Crystal	Symmetry	Theory	Bulk modulus K [GPa]	measured
Pb4TiO6	Cc	DFT (r2SCAN)	32	-
tetragonal AuAgHf4	#123	DFT (r2SCAN)	131	-
triclinic Zr5YO12	#1	DFT (r2SCAN)	197	-
tetragonal IrNiSrB2	#119	DFT (r2SCAN)	103	-
Mg7Au2Sn	I4/mmm	DFT (r2SCAN)	56	-
tetragonal Ni9Ge2Sb	#123	DFT (r2SCAN)	205	-
tetragonal Hf4N5	#87	DFT (r2SCAN)	228	-
fluorite-type platinum dialuminide	-	DFT (r2SCAN)	144	-
rhombohedral Mo2Ba3O9	#167	DFT (r2SCAN)	77	-
quartz-type BAsO4	P3121	DFT (r2SCAN)	87	BAsO4 (I-4): bulk modulus = 49 GPa (powder, high-pressure X-ray diffraction)
tetragonal Zn4Ni5Mo	#123	DFT (r2SCAN)	186	-
rhombohedral C3Si5Ge8	#160	PET-OMAD-S (machine-learned potential)	95	-